First-principles data

With PBEsol, we obtain for Ti2AgAu in Pmm2 (3 + 3 superlattice) a volume of 16 A^3/atom. Calculations on Hf3N4 in Pnma, #62 with r2SCAN yield a volume of 12 A^3/atom. Experiment gives Hf3N4 (I-43d) a volume of 10.75 Å³/atom (diffraction). Calculations on a random mixed crystal of TixLu1−xB2 (x = 0.75) in P6/mmm, #191 with r2SCAN yield a volume of 9 A^3/atom. With PET-OMAD-S (machine-learned potential), we obtain for B4AlP3As2 in Imm2 a volume of 14 A^3/atom. With PET-MAD-S 1.6 (machine-learned potential), we obtain for Cd3STeSe in Cm a volume of 30 A^3/atom. Calculations on PuOTe in P4/nmm, #129 with r2SCAN yield a volume of 20 A^3/atom. Calculations on TaNbN2 in Cm, #8 (pressure: 6 GPa) with MACE-MPA-0 (machine-learned potential) yield a volume of 12 A^3/atom. With r2SCAN, we obtain for TiTa5Nb4 in P4/mmm a volume of 18 A^3/atom. Calculations on C18H16F4N2 in P-1, #2 with r²SCAN+rVV10 yield a volume of 9 A^3/atom. Calculations on BaSr3Ga4In4 in Pm, #6 with r2SCAN yield a volume of 27 A^3/atom. Calculations on BaAg2SiS3Se in Cm with BLYP yield a volume of 26 A^3/atom. Calculations on InAlN2 in Pmc21 with PBEsol yield a volume of 13 A^3/atom. Calculations on TiPdAs in P-62m, #189 with r2SCAN yield a volume of 16 A^3/atom. With r²SCAN+U, we obtain for Sr2Cu(OH)6 in P21/c, #14 a volume of 9 A^3/atom. As measured, Sr2Cu(OH)6 (P21/c) has a volume of 9.61 Å³/atom (296 K, diffraction). With PET-MAD-S 1.6 (machine-learned potential), we obtain for In2AlB2N5 in Cm, #8 a volume of 10 A^3/atom. With r²SCAN-L, we obtain for LaAl2Si2 in P-3m1 (+1% biaxial strain in the (0001) plane) a volume of 22 A^3/atom. With MACE-MPA-0 (machine-learned potential), we obtain for YHf2Co3 in P4/mmm a volume of 17 A^3/atom. With PET-OMAD-S (machine-learned potential), we obtain for Ga2AlP2As in Cm, #8 (uniaxial strain ε = +0.8% along [100]) a volume of 21 A^3/atom. With PET-OMat-S (machine-learned potential), we obtain for V3Cr5 in P4/mmm, #123 a volume of 12 A^3/atom. With r2SCAN, we obtain for CsRbV2N4 in F-43m a volume of 18 A^3/atom. With r2SCAN, we obtain for TaPd3Au2 in Cmmm a volume of 16 A^3/atom. Calculations on Sc2Li in P21/m, #11 with SevenNet-l3i5 (machine-learned potential) yield a volume of 23 A^3/atom. Calculations on SrMnSi in P4/nmm with r2SCAN yield a volume of 23 A^3/atom. Calculations on Ag2ZrF6 in P21/c, #14 with r2SCAN yield a volume of 17 A^3/atom.